Simulation summary

Calculations on bcc columbium (pressure: 2 GPa) with EAM (force field) yield a volume of 17.9 A^3/atom. Measurements on Nb (Im-3m) at ambient pressure find a volume of 18.56 Å³/atom (diffraction).
With rev-vdW-DF2, we obtain for Ga2AsSeBr (#31) a volume of 26.3 A^3/atom.